## Li2ZrF6 (P-31m, Z = 1, diffraction)
Experimental results
cell volume V: 100 Å³

## In (tetragonal, I4/mmm, 2 atoms per cell, 299 K)
Experimental results
cell volume V: 52 Å³

## As3Pb5ClO9 (P63/m, Z = 2, diffraction)
Experimental results
cell volume V: 651 Å³

## TiCo2 (MgCu2 type (C15), Fd-3m, Z = 8)
Experimental results
cell volume V: 300 Å³

## Fe4N (γ', Pm-3m, 5 atoms per cell, 293 K)
Experimental results
cell volume V: 55 Å³

## CoF2 (rutile type, P42/mnm, Z = 2)
Experimental results
cell volume V: 71 Å³

## CeNi2Ge2 (CeGa2Al2 (BaAl4) type, I4/mmm, Z = 2, X-ray diffraction)
Experimental results
cell volume V: 170 Å³

## Ni3N (P6322, 8 atoms per cell)
Experimental results
cell volume V: 80 Å³